DFT results

crystal & symmetry & system & measured & method & remark & result \\
\hline
tetragonal Mg₂SnGeP₄ & I-4 & vanadium incorporated on the Sn sublattice & - & r²SCAN with HSE06 band edges & - & (+/0) charge transition level above the VBM 0.37 eV; (+/0) charge transition level below the CBM 1.90 eV; (0/−) charge transition level above the VBM 1.14 eV; (0/−) charge transition level below the CBM 1.13 eV \\
triclinic Mg₈In₃ & P-1 & - & - & r²SCAN & - & mean atoms-in-molecules (AIM) basin volume for Mg 9.7 Å^3; mean atoms-in-molecules (AIM) basin volume for In 57.4 Å^3 \\
orthorhombic Ni₅GaB₂ & Immm & - & - & r²SCAN & - & minimum nickel–boron bond distance d_min 2.01 Å; minimum nickel–gallium bond distance d_min 2.52 Å \\
Zr3RhPdAuZn3 & P-6 & - & - & r²SCAN & - & bulk elastic modulus 141 GPa \\
tetragonal Mn₂FeSi & I4/mmm & - & - & SOGGA & doubtful & near-Fermi-level density of states (DOS, window half-width ≈ 0.4 eV) 0.923 states/eV per atom; DOS spin polarization near EF 73.86 %; highest spin magnetic moment among all atomic sites 2.367 μB \\
LiInSi₂O₆ clinopyroxene & - & - & - & r²SCAN & - & ∂Eg/∂p 63.9 meV/GPa; computed derivative of the band gap with respect to ln V -6.97 eV; computed volume deformation potential of the minimum direct band gap -8.09 eV; incompressibility K 109 GPa \\
monoclinic Ca₉CdO₁₀ & C2/m & - & - & r²SCAN & - & hole effective mass mh* at 3° to the [10−1] axis 2.4 m_e; hole effective mass mh* at 3° to the [101] axis 3.5 m_e; mh* along b 7.1 m_e \\
chalcopyrite AgGaSe₂ & I-42d & strained +0.75% in shear between [110] and [001] & - & HSE06 & - & mean NN distance 2.483 Å; shortest Ag nearest-neighbour distance 2.661 Å; maximum distance from Ag to its first-shell neighbors 2.667 Å \\
orthorhombic Na₄Ni(P₂O₇)F₂ & Imma & - & - & HSE06 & - & high-frequency dielectric constant 2.22; RI 1.49; birefringence magnitude 0.007; reflectance in the transparent region below the gap 0.039; electronic contribution to the polarizability 14.1 Å³ per formula unit \\
trigonal K₂Cd₂Ge₂O₇ & P-31m & - & - & r²SCAN & - & me* in the ab plane 0.32 m_e; electron effective mass me* along the c direction 0.34 m_e \\
trigonal Ho₂CF₂ & P-3m1 & - & a = 3.64, c = 6.32 Å (powder XRD) & GGA-PBEsol & - & lattice constant a 3.607 Å; cell length c 6.379 Å; crystallographic density Dx 8.775 g/cm3; mean NN distance 2.373 Å; closest atom–atom distance 2.345 Å \\
CaYRh4Sn2 & P-6m2 & - & - & r²SCAN & - & CIELAB lightness 79; a* value 3; b* coordinate in CIELAB colour space 2; chroma in the CIE L*a*b* colour space 3 \\
monoclinic ScRuMoO₆ & C2 & - & - & r²SCAN & - & crystallographic density Dx 5.59 g/cm3; formation energy ΔEcp relative to the most competing phases 71 meV atom⁻¹; cohesive energy per atom 5.93 eV/atom \\
cubic Cs₂RbCeCl₆ & Fm-3m & - & - & r²SCAN+U & - & opposite-spin valence band edge below the VBM 2.47 eV; E_CBM(opposite spin) − E_CBM 0.83 eV \\
chalcopyrite ZnSnSb₂ & - & (110) in-plane biaxial strain of -0.75% & - & GAM & - & minimum optical phonon frequency ω_min at the Γ point (imaginary modes negative) 48.08 cm-1 \\
MgFeO(BO3) & Pnma & - & - & HSE06 & - & maximum magnitude of the atomic-sphere moment μ(Fe) 4.02 μB; maximum magnitude of the atomic-sphere moment μ(O) 0.11 μB \\
orthorhombic Ag₆Au₂Sb & Immm & - & - & r²SCAN & - & ε1 at 633 nm -18; imaginary part of the dielectric function at 633 nm 14 \\
rhombohedral CrWF₆ & R-3 & - & - & r²SCAN+U and HSE06 & - & high-frequency dielectric constant 2.77; ionic contribution to the dielectric constant 2.20; RI 1.66; birefringence magnitude 0.041; reflectance in the transparent region below the gap 0.062; electronic contribution to the polarizability 9.14 Å³ per formula unit \\
Ca2MgBi2 & P21/c & - & - & r²SCAN+rVV10 & - & ∂Eg/∂p -73.8 meV/GPa; computed derivative of the band gap with respect to ln V 2.55 eV; computed volume deformation potential of the minimum direct band gap 2.55 eV; incompressibility K 34.5 GPa \\
rhombohedral KNdTe₂ & R-3m & - & - & r²SCAN+rVV10 & - & elastic stiffness C11 60.6 GPa; elastic stiffness C12 16.0 GPa; elastic stiffness C13 19.2 GPa; elastic stiffness C33 44.2 GPa; elastic stiffness C44 22.0 GPa; elastic stiffness C14 9.3 GPa \\
α-Si₃N₄ & - & (11-20) in-plane biaxial strain of +1.5% & - & r²SCAN & - & energy relative to the unstrained structure 7.146 meV atom⁻¹; average in-plane normal stress (+ tensile, − compressive) 7.227 GPa \\
monoclinic KGdGeS₄ & P2₁ & absolute temperature 300 K & - & r²SCAN+rVV10 & - & phonon thermal conductivity in the a direction inside one 100 nm grain 1.1 W/m·K; intragrain lattice thermal conductivity along b for a grain size of 100 nm 1.0 W/m·K; lattice thermal conductivity along the c axis within a single 100 nm grain 0.51 W/m·K \\
monoclinic Ru₂AsP₃ & Pm & - & - & r²SCAN & - & ∂Eg/∂p -1.8 meV/GPa; computed derivative of the band gap with respect to ln V 0.34 eV; computed volume deformation potential of the minimum direct band gap -1.26 eV; incompressibility K 186 GPa \\
rhombohedral Pb₃Hg₂SSe₄ & R3m & - & - & HISS & - & computed E_gap 1.1 eV \\
monoclinic ScOCl & C2/m & - & - & HSE06+D3(BJ) & - & computed lowest direct band-gap energy E_dir 5.873 eV \\
Ru(0001) on LaAlO3(10−14) (rhombohedral perovskite structure) & - & - & - & r²SCAN+rVV10 & - & interfacial distance 1.89 Å \\
monoclinic CuC₄ONH₇Cl & C2/m & - & - & r²SCAN+rVV10 & - & mh* along c 2.7 m_e \\
C10H4Br4N2 & Cc & at 4 GPa & C10H4Br4N2 (Cc) at ambient pressure: volume = 15.21 Å³/atom (110 K, diffraction) & PET-MAD-S 1.6+D3(BJ) (machine-learned potential) & - & volume 13 Å³/atom \\
cubic Zr₃MnO & Pm-3m & ε_[110] = -1%, uniaxial & - & HSE06 & - & volume 18 Å³/atom \\
Sr5Te4S & I4/mmm & - & - & r²SCAN+SOC & - & intrinsic Seebeck coefficient at 900 K -384 uV/K \\
Ba3CuSn3 & C2/m & - & - & r²SCAN & - & Vzz at the Cu nucleus 6.56 ×10²¹ V/m²; Cu-site field-gradient asymmetry parameter 0.11; magnitude of CQ(Cu) 34.9 MHz; position of the highest-frequency peak in the copper NQR spectrum 17.5 MHz \\
Ni4Al & I4/m & - & - & r²SCAN+SOC & - & spin-only magnetisation 0.33 T \\